Calculated properties

DFT-r2SCAN predicts that Ca2Pd3O8 (space group R-3m) has an E_above_hull of 0.0 meV/atom, a cohesion energy of 4.45 eV per atom and a crystal density of 5.24 g/cc.

r2SCAN+rVV10, for the best-conducting or the mean polarisation predicts that Ga3Se4 (space group P-43m) has a first plasmon energy Ep (best-conducting or mean polarisation) of 1.38 eV.

DFT-HSE06 predicts that Mn on La's site in amorphous La2O3 (mean over sites) (remark: this method missed its lab check; a learned potential made the glass) has a vertical defect level above Ev, charge state -1 to 0 of 0.81 eV and an EC − Et, vertical transition -1 → 0 of 3.95 eV.

PBEsol, with the gap widened to HSE06's predicts that InSbSe3 (space group Pnma) has an electronic dielectric constant with a scissor shift to the HSE06 band gap of 11.9 and a static permittivity εs (HSE06-corrected band gap) of 28.9.

DFT-r2SCAN predicts that Y5GeSe4 (space group Immm) has a density of states at the Fermi level of 0.38 per eV per atom.

r2SCAN+U predicts that angelellite (Fe4O3(AsO4)2) has a largest spin magnetic moment in an atom-centered sphere of 3.95 Bohr magnetons. In the lab, it shows an ordered moment of 4.37 μB (for Fe, neutron powder diffraction).

HISS predicts that Ti2BiAs3 (space group Fmm2) has a calculated band gap Eg of 0.00 eV.

r2SCAN+rVV10 gives Ta5S2 (space group I4/mmm) a particle elongation (Gibbs–Wulff construction) of 1, a flatness of the Wulff construction of 5.38, a percentage of total facet area from the dominant form in the equilibrium morphology of 72 %, an area-weighted mean surface energy from the Wulff construction of 0.87 J/m2, an energy of formation of a 5 nm nanocrystal of -0.424 eV per atom and a sphericity of the equilibrium crystal shape of 0.60.

MACE-MPA-0+D3(BJ) (machine-learned potential) gives AlSeCl7 (space group P1) (pressure: 4 GPa) a minimum optical phonon frequency ω_min at the Γ point (imaginary modes negative) of 59.77 cm^-1.

r2SCAN+SOC predicts that HgZn2Te3 (space group Cc) (remark: The undoped crystal's own electrons and holes change the coefficient by 10 μV/K or more up to 10¹⁸ per cm³ at 900 K, and the second set's often at heavier doping and lower temperature too. Those values hang on the gap, and on giving electrons and holes the same relaxation time. r2SCAN usually makes a gap too narrow. HSE06 gives these bands a gap of 1.14 eV) has a 600 K thermoelectric power (TEP) without doping of -432 μV/K and a 900 K thermoelectric power (TEP) without doping of -280 μV/K.

DFT-PBEsol predicts that CaMg3 (space group P63/mmc) has a formation enthalpy of -0.06 eV per atom.

DFT-r2SCAN predicts that BaCaAgZn (space group F-43m) has an absorption cross section per particle volume (C_abs/V) for a small sphere immersed in water, 400 to 700 nm of 30 μm²/μm³ and an absorption cross section per particle volume (C_abs/V) for a small sphere immersed in water, 700 to 1350 nm of 9.9 μm²/μm³.